DFT results

compound & space group & system & theory & remark & result & experimental value \\
\hline
LaCd$_{2}$Si$_{2}$ & No. 139 & - & r2SCAN & - & volumetric mass density 6.37 g/cm^3; D(E$_{F}$) 0.43 per eV per atom & - \\
nickeline (nickel arsenide) & - & - & PBEsol & - & volume 13.9 Å³/atom & volume = 14.07 Å³/atom (diffraction) \\
cotunnite-type CaCl2 & Pnma & - & r2SCAN+rVV10 & - & lowest optical phonon frequency 44 cm-1; maximum phonon frequency ω$_{max}$ 306 cm-1 & - \\
MnFeP$_{4}$ & No. 10 & - & PBE & - & ΔE$_{f}$ -0.51 eV per atom & - \\
Ca$_{5}$P$_{8}$ & No. 12 & - & r2SCAN & - & magnetization M 0.00 μB per atom & - \\
Ta$_{4}$VAs$_{4}$P & No. 194 & - & r2SCAN & - & computed band gap 0.00 eV & - \\
TbZrSb & No. 139 & - & r2SCAN+rVV10 & 4f moments left out & magnetization M 0.00 μB per atom & - \\
CaNi$_{2}$Ge & No. 166 & - & r2SCAN & - & magnetization M 0.00 μB per atom & - \\
La$_{2}$Nb$_{2}$N$_{5}$Cl & No. 44 & - & r2SCANh & - & computed band gap 1.93 eV & - \\
ScAlO3 & I4/mcm & on the lattice of YAlO3 & WC & - & computed lowest direct bandgap 2.418 eV & - \\
YThAs2 & R-3m & - & r2SCAN & - & volumetric mass density 7.54 g/cm^3; energy relative to competing phases 6 meV atom⁻¹; cohesive energy (E$_{coh}$) 5.66 eV per atom; D(E$_{F}$) 0.37 per eV per atom & - \\
Co$_{2}$HfSi$_{2}$ & No. 139 & - & PBEsol & - & bulk modulus 207 GPa & - \\
SrZn$_{2}$Sb$_{2}$ & No. 164 & - & HSE06 & - & volume 27.5 Å³/atom & volume = 27.06 Å³/atom (diffraction) \\
RbAgCl$_{2}$ & No. 129 & - & r2SCAN+rVV10 & - & ΔE$_{f}$ -1.45 eV per atom & - \\
ScAu$_{4}$ & No. 87 & - & PBEsol & without LO-TO splitting & ω$_{max}$(Γ) 222 cm-1 & - \\
IrPS & No. 29 & temperature: 300 & r2SCAN & - & τ$_{4ph}$⁻¹/τ$_{tot}$⁻¹ for heat-carrying modes (r2SCAN-BTE, T = 300 K) 2 %; phonon mean free path at 50% cumulative lattice thermal conductivity at 300 K (BTE, r2SCAN) 264.5 nm & - \\
ScTiPt$_{2}$ & No. 225 & pH: 7 & a Pourbaix diagram (r2SCAN, with tabulated energies of ions and oxides) & - & ΔG$_{pbx}$ (pH 7, 1.23 V) 4.16 eV per atom; fraction of atoms, not counting oxygen and hydrogen, that pass into solution or the gas phase at pH 7 and a potential of 1.23 V 0.0 %; PBR based on oxygen-containing solid products (pH 7, 1.23 V) 1.8 & - \\
crystal of WS$_{2}$ grown under hydrogen at 10^0 bar, anion share 0.35 and a temperature of 1100 °C, with niobium doping of 10^20.7 per cm³ & - & - & VASP (PBEsol) & hydrogen from H2 or its compound with the anion, whichever gives it the lower chemical potential & log10 hole carrier concentration (cm-3) 20.70; dopant chemical potential relative to saturation 0.0172 eV & - \\
cotunnite-type barium fluoride & - & - & r2SCAN0 & - & computed E$_{g}$ (direct) 10.34 eV; volumetric mass density 5.49 g/cm^3; energy relative to competing phases 24 meV atom⁻¹ & density = 5.409 g/cm³ (orthorhombic); BaF2 (Fm-3m): smallest direct gap = 11.0 eV (far-UV reflectance) \\
lithium cyanamide & No. 139 & -1.5% (001) biaxial strain & PBEsol & - & hole effective mass (harmonic mean over directions) 1.087 m0; isotropic shear modulus μ (Hill approximation) 15.39 GPa; aggregate Young's modulus Y (VRH) 42.27 GPa; elastic stiffness coefficient c$_{11}$ 65.90 GPa; elastic stiffness coefficient c$_{12}$ 35.55 GPa & - \\
Mg$_{6}$SbP$_{2}$ & No. 71 & - & r2SCAN & - & solar absorptivity of a planar surface 51 %; Q$_{LSP}$ (−ε′/ε″) at 532 nm 0.00; reflectance at 532 nm 43 %; visible light transmittance of a film 10 nm thick 59 %; reflectance contrast between polarisations at 532 nm 59 points & - \\
LaMg3 & Fm-3m & - & PBEsol & - & bulk resistivity at room temperature 21.4 μΩ-cm & - \\
ordered K$_{2}$Mg$_{0.5}$Zn$_{0.5}$O$_{2}$ & No. 50 & - & G0W0@r2SCAN & - & lowest direct E$_{g}$^QP (G0W0 from r2SCAN) 5.10 eV; G₀W₀/r²SCAN gap difference E$_{g}$(direct) − E$_{g}$(fundamental) 0.11 eV & - \\
SrIn2 & - & (10-10) film, about 9 Å thick, with Bi for the outermost In & WC & - & work function φ 4.04 eV & - \\
Na$_{2}$Ra & No. 194 & - & r2SCAN & - & magnetization M 0.00 μB per atom & - \\
Ba2NiFeO6 & P4/mmm & - & r2SCAN & - & maximum magnetic moment on an individual atom 2.81 μ_B; J$_{s}$ 0.49 T; absolute spin polarisation at the Fermi level 50 %; energetic preference for ferromagnetism over the lowest-lying alternative ordering 54.6 meV per magnetic atom & - \\
Ba & Im-3m & - & r2SCAN & - & ΔE$_{f}$ 0.00 eV per atom & - \\
ordered Hg$_{0.8}$Cd$_{0.2}$O & No. 5 & - & HSE06+D3 & - & volume 15.5 Å³/atom & - \\
lithium hexafluorotitanate & No. 136 & - & r2SCAN & - & volumetric mass density 3.08 g/cm^3; energy relative to competing phases -52 meV atom⁻¹; cohesive energy (E$_{coh}$) 4.96 eV per atom & - \\
Cs$_{2}$CuAlBr$_{6}$ & No. 5 & - & PBE & - & volumetric mass density 2.90 g/cm^3; energy relative to competing phases 9 meV atom⁻¹; cohesive energy (E$_{coh}$) 2.96 eV per atom & - \\
Li8PbO6 & R-3 & - & PBE & - & computed E$_{g}$ (direct) 2.47 eV & - \\
quartz-type aluminum arsenate & - & - & r2SCAN+rVV10 & - & volume 13.3 Å³/atom & volume = 13.63 Å³/atom (293 K, diffraction) \\